Calculated properties

formula & symmetry & system & theory & volume per atom [Å³/atom] & measured \\
\hline
L10 MnPd & P4/mmm & -0.5% biaxial strain in the (001) plane & HSE06 & 15.4 & unstrained MnPd (P4/mmm): volume 14.84 Å³/atom (diffraction) \\